Computed values

[r²SCAN] monoclinic Nb2Te(001) surface (C2/m): surface energy = 0.4 J/m²
[r2SCAN+U] monoclinic V2OF4 (C2/c): elastic stiffness C44 = 80.8 GPa, elastic stiffness C55 = 36.8 GPa, elastic stiffness C66 = 39.5 GPa, elastic stiffness C15 = 6.4 GPa, elastic stiffness C25 = -14.2 GPa, elastic stiffness C35 = -14.4 GPa
[r²SCAN] hexagonal Ba2Sr3InAl5 (P-6m2): Bader partial charge averaged over Ba sites = 0.99 e, Bader partial charge averaged over Sr sites = 1.24 e, Bader partial charge averaged over In sites = -2.22 e, Bader partial charge averaged over Al sites = -0.70 e
[GGA-PBEsol] monoclinic Ba4Sr3MgGe4 (Pm), +1.5% isotropic strain within the (001) plane (remark: doubtful: the gap is so narrow that the bands may be crossed or inverted): calculated energy gap = 0.1 eV
[optB88-vdW] orthorhombic BaCoSi2 (Pmmn), Y_Ba, 1-in-8 replacement: DOS within ~0.4 eV of E_F = 0.533 states/eV per atom
[r2SCAN+rVV10] La4BiSbN (Cmcm): nearest-neighbour bond length d(La–N) = 2.36 angstrom, nearest-neighbour bond length d(La–Sb) = 3.28 angstrom, nearest-neighbour bond length d(La–Bi) = 3.42 angstrom
[r²SCAN] orthorhombic CaPdGe (Pnma): average Bader volume per Ca atom = 13.4 Å^3, average Bader volume per Pd atom = 23.9 Å^3, average Bader volume per Ge atom = 22.1 Å^3
[EAM (force field)] tetragonal PdPt3 (I4/mmm): min. optical phonon freq. at Γ (imag. as negative) = 105.9 cm-1
[optB86b-vdW] rhombohedral In3GaSe3S (R3m): calculated energy gap = 0.3 eV
[r2SCAN shifted to the HSE06 gap] Mg3Sn2O7 (Cmc21): long-wavelength refractive index = 1.84, electronic dielectric constant = 3.40, index of refraction at 589 nm = 1.88, double refraction at long wavelengths = 0.004, birefringence (λ = 589 nm) = 0.005, Abbe number (ν_d) = 38
[G0W0's levels and their symmetry (from r2SCAN, with HSE06's spin-orbit coupling)] rhombohedral BiSnTe3 (R-3), start: r²SCAN: G0W0 class margin = 0.09 eV, signed inversion gap at the G0W0 level (negative when bands are inverted) = 0.09 eV
[r²SCAN] wolframite-type ScTaO4 (P2/c): magnetic moment = 0.0 Bohr magnetons per atom
[r²SCAN] YMgInGe2 (P3m1): plasma energy ħω_p = 1.33 eV, root mean square (RMS) electron velocity on the Fermi surface = 4.12 ×10⁵ m/s, ρλ = 126 ×10⁻¹⁶ Ω m², minimum unscreened plasma frequency = 1.25 eV, ħω_p (max) = 1.48 eV, ρλ product along the best axis = 111 ×10⁻¹⁶ Ω m²
[r2SCAN and r2SCAN+rVV10] trigonal Cs4Au6S5 (P31m) (remark: signs depend on the cell's orientation): linear electro-optic coefficient r33 = -2.94 pm/V, linear electro-optic coefficient r13 = 0.49 pm/V, linear electro-optic coefficient r11 = 0.12 pm/V, linear electro-optic coefficient r51 = -0.11 pm/V
[r2SCAN with spin–orbit coupling] tetragonal Mn3CoNi12 (P4/mmm): local orbital moment on Co for spin quantisation along the c axis = 0.075 Bohr magnetons, local orbital moment on Co for spin quantisation along the a axis = 0.075 Bohr magnetons
[r²SCAN] monoclinic MnFe2 (C2/m): elastic stiffness C46 = -9.2 GPa
[r²SCAN] double perovskite Ba2YIrO6: calculated band gap including spin-orbit coupling = 0.00 eV
[r2SCAN+rVV10] tetragonal AgGe4Te5 (I4/mmm): DOS(E_F) = 0.31 per eV per atom
[r²SCAN] monoclinic HfZr2Au6 (C2/m): V/N = 19 Å3/atom
[r²SCAN] tetragonal ordered In0.5Al0.5P (I-42d), V_Al^0, under aluminum-rich conditions (remark: ends as P on Al's site beside a vacancy of P): E_form = 4.9 eV
[r²SCAN] orthorhombic Sr2Ta2O7 (Cmcm): V/N = 14 Å3/atom [measured: Sr2Ta2O7 (Cmc21): volume = 13.84 Å³/atom (diffraction)]
[r²SCAN] a-Fe57Si17B14Ni12 (remark: a learned potential made the glass): phonon heat capacity C_v(500 K) in the harmonic approximation = 0.521 kJ/(kg K), phonon heat capacity C_v(600 K) in the harmonic approximation = 0.530 kJ/(kg K)
[HSE] TiRhAs (F-43m): electronic dielectric constant = 15.6, refractive index = 3.95, birefringence = 0.000, reflectivity below the band gap = 0.355, electronic polarizability volume = 9.94 Å³ per formula unit
[r2SCAN+rVV10] C2/m Nb2Se(100) grown on Fm-3m NaCl(110), fit 2: minimum atom–atom distance between film and substrate = 2.69 angstrom, interface dipole barrier = 0.965 eV